Calculated properties

GaAs(110) (F-43m)/BaSrTi2O6(100) (I4mm) [perovskite (110)] interface / r²SCAN+rVV10 with HSE06 band edges / barrier height for holes going from GaAs to BaSrTi2O6 3.03 eV / barrier height for electrons going from BaSrTi2O6 to GaAs 1.04 eV
Ti2AlN3 in P3m1 / r2SCAN / V/N 9.8 A^3/atom
GaPt7Ca2Si3 in I-4m2 / r2SCAN / interband imaginary permittivity ε″ at 0.5 eV 31 / interband imaginary permittivity ε″ at 0.75 eV 29 / interband imaginary permittivity ε″ at 1 eV 34 / interband imaginary permittivity ε″ at 1.25 eV 30 / interband imaginary permittivity ε″ at 1.5 eV 29 / interband imaginary permittivity ε″ at 2 eV 26
PdGeTe4 in P2/m / r²SCAN+rVV10 / Pd 4d PDOS at E_F (states/eV/Pd atom) 0.27 / Ge 4s PDOS at E_F (states/eV/Ge atom) 0.13 / Ge 4p PDOS at E_F (states/eV/Ge atom) 0.16 / Te 5s PDOS at E_F (states/eV/Te atom) 0.028 / Te 5p PDOS at E_F (states/eV/Te atom) 0.44
InIrSr in C2/m / r2SCAN / unscreened free-electron (Drude) plasma energy 3.76 eV / lowest principal unscreened plasma frequency 2.36 eV / first (lowest) plasmon energy 11.70 eV / total solar absorptance of an opaque surface 49 % / daylight transmittance of a 10 nm film 28 % / width of the hyperbolic region 0.00 eV
Ba2ZnWO6 in Fm-3m / PBE / length of lattice vector a 8.200 Å [lab value: a = 8.116 Å]
amorphous Al50Si50 oxynitride with 35% N / r²SCAN+rVV10 (remark: a learned potential made the glass) / ρ 2.91 g/cc
NiMn5 in P63/mmc / r2SCAN (remark: doubtful) / total magnetic moment per atom 0.69 Bohr magnetons per atom